First-principles data

[r2SCAN+rVV10] cubic LaSb(100) on a cubic TiN(100) substrate: work of separation = 0.867 J/m2, shortest distance across the interface = 2.91 Å, ΔΦ (film relative to the substrate) = 1.13 eV
[r2SCAN+rVV10 shifted to the HSE06 gap] CsTmS₂ (space group R3̄m) (remark: 4f levels left out): photon energy at which the direct absorption coefficient reaches 1 μm⁻¹ = 3.72 eV, theoretical E_onset − E_g = 0.72 eV, photon energy at which the direct absorption coefficient reaches 10 μm⁻¹ = 3.88 eV, optical absorption coefficient for vertical transitions at a wavelength of 589 nm = 0.00 per μm, ideal solar cell efficiency η (thickness L = 0.5 μm, direct absorption) = 0.4 %
[an estimate of Ce³⁺'s light (r2SCAN+U ΔSCF and a learned potential's force constants)] Lu₂GeO₅ (space group C2/c): estimated Stokes shift of the Ce³⁺ emission = 0.46 eV, estimated PL linewidth of each Ce(III) doublet component at T = 300 K = 275 meV
[r2SCAN+rVV10] SrSc₂Te₄ (space group Cmcm): V/N = 30.7 Å³/atom
[LDA] ScBr₂I (space group C2/m), (001) plane strained biaxially by +2.4%: hole effective mass (harmonic mean over directions) = 0.822 m_0
[r²SCAN] Mg₄MnAu₅ (space group P4/mmm): DOS at the Fermi level = 0.29 per eV per atom
[r2SCAN+U] CrV₂O₆ (space group P1̄): formation energy relative to the convex hull = 58 meV atom⁻¹, density = 3.60 g/cm3
[r2SCAN + spin-orbit coupling] AgZnAsO₄ (space group I4̄): intrinsic electrical conductivity divided by the relaxation time at 900 K = 0.0019 ×10¹⁸ per Ω m s
[r2SCAN shifted to the HSE06 gap] EuGeF₆ (space group Fm3̄m): optical absorption coefficient for vertical transitions at a wavelength of 589 nm = 0.00 per μm, ideal solar cell efficiency η (thickness L = 0.5 μm, direct absorption) = 12.7 %
[r2SCAN+rVV10] zircon-type lutetium phosphate: enthalpy of formation = -3.32 eV atom⁻¹; vs measured: formation enthalpy = -1956 kJ/mol, or -3.378 eV/atom (powder, 298.15 K, oxide-melt solution calorimetry)
[r²SCAN] Pt₂Sn₅ (space group R3̄m): CIELAB lightness = 86, CIE 1976 a* coordinate = -2, CIELAB b* (+ yellow, − blue) = 0.00, CIE 1976 a,b chroma = 2
[r²SCAN] Mg₂MnGa₃ (space group Cmcm): n(Mn 3d) per atom summed over filled states = 5.8, DOS-weighted average of E − E_F over occupied Mn 3d states = -2.54 eV, n(Ga 4s) per atom summed over filled states = 1.2, DOS-weighted average of E − E_F over occupied Ga 4s states = -6.65 eV, n(Ga 4p) per atom summed over filled states = 2.8, DOS-weighted average of E − E_F over occupied Ga 4p states = -3.61 eV
[r2SCAN+rVV10] K2Ag2TiTe4 (space group C222): d_NN(Ti–Te) = 2.65 Å, d_NN(Ag–Te) = 2.77 Å, d_NN(K–Te) = 3.65 Å
[PBEsol] Zr₃CuAu₂Ga₃Sn₃ (space group P1̄): min. optical phonon freq. at Γ (imag. as negative) = 35.90 1/cm
[r²SCAN] Sc₂Mg₂Pd (space group I4/mmm): ρλ figure of merit along the worst transport axis = 26.0 ×10⁻¹⁶ Ω m²
[SevenNet-l3i5 (machine-learned potential)] Cu6AlSn (space group P-6m2): Voigt–Reuss–Hill shear modulus = 28.25 GPa, VRH Young's modulus = 78.63 GPa, C11 = 155.6 GPa, C12 = 104.0 GPa, C13 = 100.4 GPa, C33 = 168.0 GPa
[r2SCAN with HSE06's shift] amorphous Si55Al31Zr9B5 oxynitride with 46% N (remark: a learned potential made the glass): theoretical E_Tauc = 3.812 eV, index of refraction (n) for 633 nm light = 1.870
[rVV10] C₃₀H₁₆N₉ (space group P1̄), at 2 gigapascals (remark: doubtful): V/N = 9.9 Å³/atom; vs measured: C30H16N9 (P-1) at ambient pressure: volume = 11.43 Å³/atom (100 K, diffraction)
[Meep, on r2SCAN] BaRuSi (space group P4/nmm): image contrast of the mask's dense lines = 97.5 %, mask's best-focus shift between two pitches = 7.3 nm
[HSE06] C₃Se₂Cl₄ (space group P2₁/m): theoretical E_gap = 2.52 eV
[r2SCAN with HSE06 band edges] BaSr₂GaO₄F (space group I4/mcm), nitrogen substituting for oxygen (N_O), growth conditions giving the lowest defect formation energy: E_form at the VBM (q = +2) = -1.05 eV, E_form at the VBM (q = 0) = 1.91 eV, E_form at the VBM (q = -1) = 4.58 eV
[r2SCAN+rVV10] cubic RuAl(110) on a rhombohedral Sb₂Te₃(0001) substrate (remark: this method failed a lab check: work of separation): work of separation = 1.43 J/m2
[HSE06] Gd₃Y₅O₁₂ (space group P1): high-frequency dielectric constant ε_∞ = 3.62, refractive index n = 1.90, optical birefringence = 0.001, sub-gap reflectivity R = 0.097, electronic polarizability = 33.9 Å³ per formula unit
[HSE06] TlThBr5 (space group Immm): theoretical min. direct gap = 4.39 eV, theoretical E_g^SOC = 3.80 eV, theoretical smallest same-k valence-to-conduction gap with SOC = 4.20 eV
[r2SCAN+rVV10] C₁₃H₁₆N₄O₃ (space group P1̄): elastic constant C11 = 28.8 GPa, elastic constant C12 = 11.1 GPa, elastic constant C13 = 8.1 GPa, elastic constant C22 = 17.7 GPa, elastic constant C23 = 17.4 GPa, elastic constant C33 = 34.9 GPa
[PET-OMat-S (machine-learned potential)] Zr₄PSe₅ (space group C2/m), (001) plane strained biaxially by +0.8%: V/N = 23.6 Å³/atom
[HSEsol] MgNiSi (space group Pnma): theoretical E_gap = 0.00 eV
[r²SCAN] Pb₂MgReO₆ (space group Fm3̄m): shear modulus μ = 65.6 GPa, tensile modulus = 171 GPa, negative ratio of transverse to axial strain = 0.30, density = 9.54 g/cm3, bulk modulus of elasticity = 146 GPa, universal anisotropy factor A_U = 0.11
[HSE06 + spin-orbit coupling] 2H-molybdenum ditelluride (space group P6₃/mmc), holes: peak relaxation-time-normalized power factor at 300 K = 12 ×10¹⁰ W/(m K² s), peak relaxation-time-normalized power factor at 600 K = 25 ×10¹⁰ W/(m K² s), peak relaxation-time-normalized power factor at 900 K = 42 ×10¹⁰ W/(m K² s)
[r2SCAN + spin-orbit coupling] ScSiSe₃ (space group R3̄), electron carriers: Seebeck coefficient at 300 K and a carrier concentration of 1e+18 cm⁻³ = -630 μV/K, Seebeck coefficient at 300 K and a carrier concentration of 1e+19 cm⁻³ = -432 μV/K, Seebeck coefficient at 300 K and a carrier concentration of 1e+20 cm⁻³ = -235 μV/K, Seebeck coefficient at 300 K and a carrier concentration of 1e+21 cm⁻³ = -68 μV/K
[r2SCAN+rVV10] LaPS₄ (space group I4₁/acd): elastic constant C11 = 58.5 GPa, elastic constant C12 = 26.0 GPa, elastic constant C13 = 27.3 GPa, elastic constant C33 = 83.2 GPa, elastic constant C44 = 19.6 GPa, elastic constant C66 = 15.8 GPa
[r²SCAN] Pd₃Ga (space group I4/mcm): d_NN(Pd–Ga) = 2.52 Å